DFT results

At the harmonic phonons in HSE06 (as a correction to r2SCAN's) level, Mg4ZnO5 (space group C2/m) shows a lattice vibrational entropy at 298 K from HSE06 harmonic phonons of 154 J/(mol K), a heat capacity at 298 K in the harmonic approximation (HSE06) of 189 J/(mol K), an upper-to-lower edge frequency ratio of the lowest phonon band gap (HSE06, 1 if no gap) of 1, a maximum HSE06 phonon frequency at Γ (no NAC) of 602 1/cm, a largest imaginary phonon frequency (HSE06, given as negative, 0 if none) of 0 1/cm and a lowest HSE06 optical phonon frequency at Γ (negative if imaginary) of 151 1/cm.

According to harmonic phonons in HSE06 (as a correction to r2SCAN's, with PBEsol's Born charges), Gd2Hf2O7 (space group Fd-3m) has a lattice vibrational entropy at 298 K from HSE06 harmonic phonons of 264 J/(mol K), a heat capacity at 298 K in the harmonic approximation (HSE06) of 219 J/(mol K), an upper-to-lower edge frequency ratio of the lowest phonon band gap (HSE06, 1 if no gap) of 1.1, a maximum HSE06 phonon frequency at Γ (no NAC) of 795 1/cm, a largest imaginary phonon frequency (HSE06, given as negative, 0 if none) of 0 1/cm and a lowest HSE06 optical phonon frequency at Γ (negative if imaginary) of 25 1/cm. When it is measured, the heat capacity is 224.2 J/(mol K) (298.15 K, adiabatic calorimetry) and the highest zone-centre phonon is 767 cm⁻¹ (powder, Raman).

According to HSE06, harmonic, BiMg2O4 (space group Fd-3m) has a lattice vibrational entropy at 298 K from HSE06 harmonic phonons of 137.2 J/(mol K), an upper-to-lower edge frequency ratio of the lowest phonon band gap (HSE06, 1 if no gap) of 1.04, a maximum HSE06 phonon frequency at Γ (no NAC) of 636 1/cm, a largest imaginary phonon frequency (HSE06, given as negative, 0 if none) of 0 1/cm, a lowest HSE06 optical phonon frequency at Γ (negative if imaginary) of 96 1/cm and an average phonon frequency (HSE06) of 330.6 1/cm.

According to harmonic phonons in HSE06 (with PBEsol+U's Born charges), CuMnO2 (space group C2/m) has a lattice vibrational entropy at 298 K from HSE06 harmonic phonons of 84.4 J/(mol K), a heat capacity at 298 K in the harmonic approximation (HSE06) of 76.8 J/(mol K), an upper-to-lower edge frequency ratio of the lowest phonon band gap (HSE06, 1 if no gap) of 1, a maximum HSE06 phonon frequency at Γ (no NAC) of 711 1/cm, a largest imaginary phonon frequency (HSE06, given as negative, 0 if none) of 0 1/cm and a lowest HSE06 optical phonon frequency at Γ (negative if imaginary) of 123 1/cm. Measurements on CuMnO2 (C2/m) find a highest zone-centre phonon of 688.7 cm⁻¹ (powder, Raman scattering).

At the harmonic phonons in HSE06 (with PBEsol+U's Born charges) level, Al4V2O9 (space group P-3c1) shows a lattice vibrational entropy at 298 K from HSE06 harmonic phonons of 184 J/(mol K), a heat capacity at 298 K in the harmonic approximation (HSE06) of 253 J/(mol K), an upper-to-lower edge frequency ratio of the lowest phonon band gap (HSE06, 1 if no gap) of 1, a maximum HSE06 phonon frequency at Γ (no NAC) of 825 1/cm, a largest imaginary phonon frequency (HSE06, given as negative, 0 if none) of 0 1/cm and a lowest HSE06 optical phonon frequency at Γ (negative if imaginary) of 112 1/cm.